When Cs2TmCl4 (I4/mmm, Z = 2, diffraction) is measured, the unit cell volume is 510.7 Å³.
Researchers measured AgInSe2 (α-NaFeO2 type, R-3m, hexagonal axes, 12 atoms per cell, 300 K, high-pressure phase, metastable at 1 bar) and found that its unit cell volume is 268.2 Å³.